We ran DFT (r2SCAN) on Mg3HfCo8 (P3m1) and found that its lattice constant a is 4.827 Å and its lattice constant c is 7.893 Å. When interstitial H in Na3SiSe4 (P21/c) is calculated with r2SCAN+rVV10 with HSE06 band edges, the transition level above valence band (0/-1) is 1.12 eV and the transition level below conduction band (0/-1) is 1.61 eV. When LaSi3N5 (P212121) is calculated with DFT (r2SCAN), the largest shear thickness coupling k2 is 1.4 %, the largest clamped film e31f is 0.50 C/m² and the largest harvesting figure is 1.8 GPa. When MgPdCuAu (Pmmm) is calculated with DFT (r2SCAN), the states at the Fermi level is 0.19 per eV per atom. We ran r2SCAN+rVV10 on MgAl2Br8 (C2/c) and found that its formation energy is -1.38 eV/atom. When CdSO3 (R-3) is calculated with DFT (r2SCAN), the energy above hull is 110 meV/atom, the cohesive energy is 3.86 eV/atom and the density is 4.48 g/cm³. We ran LAK on Tl4CdI6 (P4/mnc) (lattice parameters and atomic positions from r2SCAN+rVV10) and found that its calculated least direct gap is 2.55 eV. When it is measured, the optical gap is 2.8 eV (at an unstated temperature). We ran r2SCAN+SOC on mobile electrons in SrTiGeO5 (P21/c) and found that its Seebeck coefficient at 300 K (doping 1e+18 per cm³) is -563 μV/K, its Seebeck coefficient at 300 K (doping 1e+19 per cm³) is -368 μV/K, its Seebeck coefficient at 300 K (doping 1e+20 per cm³) is -192 μV/K and its Seebeck coefficient at 300 K (doping 1e+21 per cm³) is -79 μV/K. When Cu2WTe4 (P-42m) is calculated with r2SCAN+rVV10 and r2SCAN, the electron Frohlich coupling is 0.262, the electron polaron binding is 3.5 meV, the electron polaron mass is 1.0 m_e, the hole Frohlich coupling is 0.247, the hole polaron binding is 3.1 meV and the hole polaron mass is 0.64 m_e. We ran DFT (r2SCAN) on TiVAl6 (P4/mmm) and found that its phonon-limited resistivity at 300 K is 19.4 μΩ cm. When Hf4Mo (C2/m) is calculated with AM05, the calculated band gap is 0.00 eV. We ran DFT (r2SCAN) on TiPd8Cu2 (C2/m) and found that its states at the Fermi level is 0.48 per eV per atom.